KEuTiO4 in P4/nmm was studied in r2SCAN meta-GGA, where its V/N equals 13.6 A^3/atom.
Within r2SCAN+rVV10, RbV2Te2 in P4/mmm is found to have a V/N of 27.3 A^3/atom.
Cu2CoRhO4 in C2/m, no. 12 was studied in DFT (PBEsol), where its V/N equals 10.6 A^3/atom.
Within r2SCAN+rVV10, Ga2SnI2 in I-4m2, no. 119 is found to have a V/N of 34.7 A^3/atom.
Experimentally, ZnO (P63mc) has a volume of 11.90 Å³/atom (298 K, diffraction). zinc-blende ZnO was studied in PBE+U, where its V/N equals 12.4 A^3/atom.
LiNi2Zn5 in P4/mmm was studied in r2SCAN meta-GGA, where its V/N equals 12.3 A^3/atom.
Within r2SCAN meta-GGA, Cu2SiSe3 in Imm2, no. 44 is found to have a V/N of 20.7 A^3/atom.
In the lab, CoB (Pnma) shows a volume of 7.86 Å³/atom (diffraction). Within PET-OMAD-S (machine-learned potential), cobalt monoboride in Pnma, no. 62 is found to have a V/N of 7.5 A^3/atom.
Within HSE06 hybrid DFT, Ba2HfSiO6 in Fm-3m, no. 225 is found to have a V/N of 12.3 A^3/atom.
Within r2SCAN meta-GGA, ditantalum silicide in I4/mcm, no. 140 is found to have a V/N of 16.0 A^3/atom.
Within DFT (PBEsol), Sc3PbC in Pm-3m is found to have a V/N of 18.3 A^3/atom.
Within r2SCAN+rVV10, Ba2PdUO6 in C2/m, no. 12 is found to have a V/N of 15.9 A^3/atom.